Computed values

[MACE-MPA-0 (machine-learned potential)] Nb6Mo6Pb2SiGe (R3): volume = 17.2 Å³ per atom
[r2SCAN] trigonal YbZn2P2 (No. 164): volume = 18.4 Å³ per atom [observed: volume 19.02 Å³/atom (diffraction)]